Calculated properties

| Compound | Space group | System | Method | Bulk modulus [GPa] | measured |
|---|---|---|---|---|---|
| Al₃NP₂ | P3m1 | - | PBEsol | 102 | - |
| HfSiC₂ | P3m1 | - | PBEsol | 172 | - |
| antifluorite Li2S | Fm-3m | - | PBEsol | 43 | bulk modulus 52 GPa |
| NbScN₂ | P6₃/mmc | - | PBE | 263 | - |
| TiBH | R-3m | - | PBE | 198 | - |
| TaTlS₃ | Pnma | - | r2SCAN | 34 | - |
| Ru₂LaP₂ | I4/mmm | - | PBEsol | 125 | bulk modulus 105 GPa (ThCr2Si2-type tetragonal (uncollapsed), single crystal, high-pressure single-crystal x-ray diffraction) |
| alpha-GeTe | - | biaxially strained by +1.2% in the (0001) plane | PBEsol | 42 | unstrained GeTe (rhombohedral, R3m): bulk modulus 38.7 GPa (ceramic, 300 K, derived from ultrasonic sound velocities) |
| V₃Ti₂Si | P6₃/mmc | ISPIN = 1 | r2SCAN | 160 | - |
| GaCuAg | P3m1 | - | PBEsol | 114 | - |
| NaHg2 | P6/mmm | - | PBEsol | 33 | - |
| YCu | Pm-3m | - | PBEsol | 78 | bulk modulus 70.5 GPa (single crystal, from single-crystal elastic constants) |
| RuOs3Al8 | Immm | - | PET-OMAD-S (machine-learned potential) | 181 | - |
| LiAlH4 | Cmmm | - | r2SCAN | 38 | - |
| spinel Cr₂CoO₄ | - | - | r2SCAN+U | 198 | bulk modulus 209 GPa (powder, synchrotron XRD in diamond anvil cell) |
| NiGeB₂O₆ | R-3 | - | r2SCAN+U | 193 | - |
| SnGeF6 | P3 | - | r2SCAN | 34 | - |
| ZnBeS₂ | P-4m2 | - | PET-OMAD-S (machine-learned potential) | 84 | - |
| NeTl₂Ca₃O₄ | P-3m1 | - | r2SCAN+rVV10 | 32 | - |
| MoRhP | Pnma | - | r2SCAN | 254 | - |
| Mg₄Na₄Sb₃P | Cm | - | PBEsol | 21 | - |
| Cu₂RbBr₃ | Cmcm | - | r2SCAN+rVV10 | 20 | - |
| SnCaRb₂Po₄ | I-42m | - | r2SCAN+rVV10 | 17 | - |
| B2 AlNi | - | - | PBEsol | 173 | bulk modulus 166 GPa |